Computed values

crystal & space group & case & functional & cell volume per atom [Å³/atom] & expt. \\
\hline
Re2TcO7 & I-4m2 & - & r2SCAN meta-GGA & 13 & - \\
ScSb & P63/mmc & at 0.5 GPa & DFT-LDA & 24 & ScSb (Fm-3m) at ambient pressure: volume 25.05 Å³/atom (diffraction) \\